Simulation summary

With GGA-PBEsol, we obtain for YScIn2N4 [R3m] a hole mass (harmonic mean over directions) of 0.413 m_e, a shear modulus (Hill average) of 107.7 GPa, a Young's modulus (Hill average) of 270.2 GPa, an elastic constant C11 of 348.6 GPa and an elastic constant C12 of 111.1 GPa.

With r2SCAN meta-GGA, we obtain for PuZn2 [No. 227] a net moment of 0.0 μB/atom.

Calculations on SbTeI [C2/m] with an independent-particle absorption spectrum (r2SCAN+rVV10, shifted to HSE06's gap) yield a limiting solar efficiency of a film 100 nm thick of 15.0 %, a birefringence at 589 nm of 1.542, a refractive index at 589 nm of 4.48 and a calculated height of the onset of absorption above the band gap of 0.47 eV.

Calculations on HfSiC2 [P3m1] with GGA-PBE yield a hole mass (harmonic mean over directions) of 0.975 m_e.

Calculations on AgZn2AlTe4 [No. 121] with HSEsol yield a net moment of 0.0 μB/atom.

With r2SCAN+U, we obtain for Li3Co2(PO4)(P2O7) [No. 1] a largest atomic moment of 2.66 μB, a magnetisation of 0.00 T and a lead of parallel spins over the best other order of -1 meV per magnetic atom.

With r2SCAN+rVV10, we obtain for KBSe3 [No. 9] a density of 3.82 g/cm³, an energy above competing phases of 7 meV/atom and a cohesive energy of 3.71 eV/atom.

Calculations on LiBePS4 [No. 112] with r2SCAN+rVV10 yield a net moment of 0.0 μB/atom.

With GGA-PBEsol, we obtain for BaRhH3 [No. 221] an energy of formation of -0.5 eV/atom.

Calculations on delta-hafnium mononitride (at 3 GPa) with r2SCAN meta-GGA yield a volume of 11 Å³/atom. Measurements on HfN (Fm-3m) at ambient pressure find a volume of 11.53 Å³/atom (diffraction).

With HSE06 hybrid DFT, we obtain for KSc2InSe4 [No. 12] a calculated least direct gap of 1.59 eV.

With SevenNet-0 (machine-learned potential), we obtain for lithium tetrafluoroantimonate (LiSbF4) [No. 166] a lowest optical phonon at the zone centre (negative if imaginary) of -173.4 cm⁻¹.

Calculations on NiMnCl4 [No. 74] with GGA-PBE yield a density of 3.12 g/cm³, an energy above competing phases of 20 meV/atom and a cohesive energy of 3.27 eV/atom.

Calculations on NaCaYF6 [No. 143] with HSE06 hybrid DFT yield a bulk modulus in HSE06 of 83 GPa, a shear modulus in HSE06 of 45 GPa and a Young's modulus in HSE06 of 115 GPa.

Calculations on Cu16Si11O24 [P-4] (wavelength: 633, thickness: 10) with r2SCAN meta-GGA yield a least plasma energy over polarisations of 0.00 eV, a ratio of the second-greatest to the greatest of the three principal plasma energies of 1, a reflectance at 633 nm of 36 %, a plasmonic quality −ε1/ε2 at 633 nm of 0.00, a lightness L* of 62 and a redness a* of 0.00.

With GFN1-xTB (tight binding), we obtain for GaAl2As3 [No. 119] a volume of 22 Å³/atom.